Computed values

At the r2SCAN+U level, MoPbNaF$_{6}$ (space group P$\bar{3}$1c, No. 163) shows an energy above hull of 7 meV/atom, a density of 5.07 g/cm³ and a formation energy with spin-orbit coupling of -2.733 eV/atom.
At the r2SCAN with the coupling to phonons level, Nd$_{4}$SbTe$_{3}$ (space group I4/mmm, No. 139) shows a Sommerfeld coefficient γ in r2SCAN of 12.15 mJ/(mol K²).
At the HSE06 level, AgYBaSSe$_{2}$ (space group Cmcm, No. 63) shows a volume of 26 Å³/atom.
At the HSE06 level, lead(II,IV) oxide (space group Pbam, No. 55) shows a calculated band gap of 2.0 eV. Experimentally, Pb3O4 (red lead, P42/mbc) has a band gap of 2.14 eV.
At the HSE06 level, SnBi$_{2}$SrO$_{6}$ (space group R3, No. 146) shows an electronic permittivity of 4.80, a refractive index of 2.19, a birefringence of 0.063, a reflectance below the gap of 0.139 and an electronic polarisability of 20.9 Å³ per formula unit.
According to r2SCAN, NaZn2F6 (space group P-31m) has an elongation of the equilibrium shape of 1, a flatness of the equilibrium shape of 1.31, a mean surface energy of the equilibrium shape of 0.34 J/m², a formation energy of a 5 nm particle of -2.353 eV per atom, a sphericity of the equilibrium shape of 0.89 and a share of the equilibrium shape on {0001} of 5.7 %.
According to r2SCAN, Y2NiPt3Al2 (space group P3m1) has an interband ε2 (3 eV) of 9.5 and an interband ε2 (5 eV) of 6.7.
At the r2SCAN with HSE06 band edges level, Ga on Ge's site in GeS2 (space group I-42d) (in the growth that favours it most) shows a formation energy with Fermi level at valence band top (charge +3) of 0.79 eV.
According to r2SCAN, GaAu$_{2}$MgLa (space group I$\bar{4}$m2, No. 119) has a plasma frequency of 5.10 eV, a rms Fermi velocity of 6.08 ×10⁵ m/s, a resistivity times mean free path of 11.9 ×10⁻¹⁶ Ω m², a lowest plasma frequency of 4.33 eV, a highest plasma frequency of 5.45 eV and a resistivity times mean free path along best axis of 10.2 ×10⁻¹⁶ Ω m².
According to r2SCAN+rVV10, amorphous 41.9HfO$_{2}$-19.8Al$_{2}$O$_{3}$-38.3SiO$_{2}$ (mol%) (remark: a learned potential made the glass) has a density of 5.314 g/cm³, a Young's modulus of 119.416 GPa, a mean coordination of the cations of 4.977, a mean bond length of 1.889 Å and a formation energy of -3.286 eV/atom.
At the r2SCAN+D4 level, rhombohedral Bi (space group R-3m) (+1.6% biaxial strain in the (11-20) plane, other dimensions held) shows a calculated band gap of 0.0 eV. In the lab, unstrained Bi (R-3m) shows a smallest direct gap of 0.01 eV (0 K, L-point gap of a semimetal, indirect band overlap).
According to r2SCAN+U, MoAlO$_{4}$ (space group Cmmm, No. 65) (at 600 K) has a lattice thermal conductivity within one 100 nm grain (a) of 7.9 W/(m K), a lattice thermal conductivity within one 100 nm grain (b) of 6.2 W/(m K) and a lattice thermal conductivity within one 100 nm grain (c) of 8.9 W/(m K).
According to r2SCAN+rVV10, Pu$_{2}$LaNa$_{3}$Te$_{6}$ (space group C2/m, No. 12) has an energy above hull of 0.0 meV/atom, a cohesive energy of 3.96 eV/atom, a density of 6.13 g/cm³ and a formation energy with spin-orbit coupling of -1.439 eV/atom.
According to r2SCAN, Ti4NSe5 (space group C2/m) has an interband ε2 (3 eV) of 8.3 and an interband ε2 (5 eV) of 7.9.
At the HSE06 level, Ba$_{3}$AsN (space group Pnma, No. 62) shows a calculated band gap of 1.1 eV.
At the PBEsol level, ZnRb$_{2}$GeSe$_{4}$ (space group I$\bar{4}$2m, No. 121) (-3% biaxial strain in the (100) plane) shows a lowest optical phonon at the zone centre (negative if imaginary) of 47.31 cm⁻¹, a mean electronic relative permittivity of 5.936 and a long-wavelength refractive index (mean over directions) of 2.437.
According to r2SCAN, LaBO3 (space group P-1) has a formation energy of -3.3 eV/atom.
According to G0W0 from PBE, α-molybdenum(VI) oxide (space group Pnma, No. 62) (on the r2SCAN+rVV10 structure) has a calculated least direct gap of 4.49 eV. In experiments on MoO3 (orthorhombic alpha-MoO3, Pnma), the smallest direct gap is 3.2 eV (nanostructure, diffuse reflectance spectroscopy).
At the PBEsol level, AlInPAs (space group Pmm2, No. 25) (at 1.5 GPa) (remark: doubtful) shows a static dielectric constant of 13.
At the r2SCAN level, the (0001) surface of ThRhGa (space group P-62m) (ending in Rh2Ga3 over Th3Rh) shows a work function of 4.3 eV.
According to r2SCAN, PbNa$_{6}$O$_{5}$ (space group I4mm, No. 107) has a spontaneous polarisation of 61.2 μC/cm², a switching barrier upper bound of 70.0 meV/atom, a polar well depth upper bound of 70.0 meV/atom, an ideal switching field upper bound of 21.8 MV/cm and a non-polar reference's energy above the crystal of 70.0 meV/atom.
At the r2SCAN level, Pt$_{2}$Co$_{3}$ (space group Fdd2, No. 43) shows a plasma frequency of 4.38 eV, a rms Fermi velocity of 3.35 ×10⁵ m/s, a resistivity times mean free path of 14.8 ×10⁻¹⁶ Ω m², a lowest plasma frequency of 3.95 eV, a highest plasma frequency of 4.75 eV and a resistivity times mean free path along best axis of 13.3 ×10⁻¹⁶ Ω m².
At the HSE06+D3 level, C$_{18}$H$_{12}$P$_{4}$ (space group P$\bar{1}$, No. 2) (at 3 GPa) shows a calculated smallest direct gap of 0.766 eV.
According to r2SCAN shifted to the HSE06 gap, ZnSrAsH (space group P4/nmm, No. 129) has a refractive index at long wavelengths of 2.83, an electronic permittivity of 8.01, a refractive index at 589 nm of 3.15, a birefringence at long wavelengths of 0.088, a birefringence at 589 nm of 0.115 and an onset of direct absorption at 1 per μm of 2.68 eV.